Calculated properties

With HSE06, we obtain for Hf5O9S (P21/c) a calculated E_gap of 3.28 eV. Calculations on Zr6FeIn2 (P-62m, hexagonal) with r²SCAN yield an elastic stiffness C11 of 161 GPa, an elastic stiffness C12 of 76.2 GPa, an elastic stiffness C13 of 61.9 GPa, an elastic stiffness C33 of 157 GPa and an elastic stiffness C44 of 53.3 GPa. Calculations on mullite-type Bi2Ga4O9 with r²SCAN yield a calculated direct gap Eg^dir of 3.45 eV and a calculated electronic band gap Eg with SOC included of 3.27 eV. As measured, it has a band gap of 2.75 eV (powder). Calculations on antiperovskite Ca3NBi (Pm-3m) (at 1 GPa) with AM05 yield an atomic volume of 22.5 Å3/atom. Experiment gives Ca3NBi (Pm-3m) at ambient pressure a volume of 23.36 Å³/atom (diffraction).